{"compound": "VWRhPt", "space_group": "Pmmm", "method": "DFT-LDA", "lowest optical phonon at the zone centre (negative if imaginary) [cm⁻¹]": 117.9}
{"compound": "Ba2LaZrO6", "space_group": "C2/m", "method": "MACE-MPA-0 (machine-learned potential)", "lowest optical phonon at the zone centre (negative if imaginary) [cm⁻¹]": 46.35}
{"compound": "SbSeCl", "space_group": "C2/m", "system": "(100) in-plane biaxial strain of +3%", "method": "DFT-LDA", "lowest optical phonon at the zone centre (negative if imaginary) [cm⁻¹]": 48.83}
{"compound": "ZnSiAs2", "space_group": "R3m", "method": "DFT (PBEsol)", "remark": "metallic, and in good metals electrons carry most of the heat; the lattice part leaves out scattering by electrons, so may be too high", "lowest optical phonon at the zone centre (negative if imaginary) [cm⁻¹]": 61.36, "mean lattice thermal conductivity at 300 K [W/(m K)]": 15.08, "lattice thermal conductivity across the c axis at 300 K [W/(m K)]": 16.52, "lattice thermal conductivity along the c axis at 300 K [W/(m K)]": 12.20, "mean lattice thermal conductivity at 300 K with a single isotope of each element [W/(m K)]": 15.39, "measured": "ZnSiAs2 (I-42d): thermal conductivity 14 W/(m K) (300 K), thermal conductivity 0.14 W/(cm K) (300 K), thermal conductivity 14 W/(m K) (298 K)"}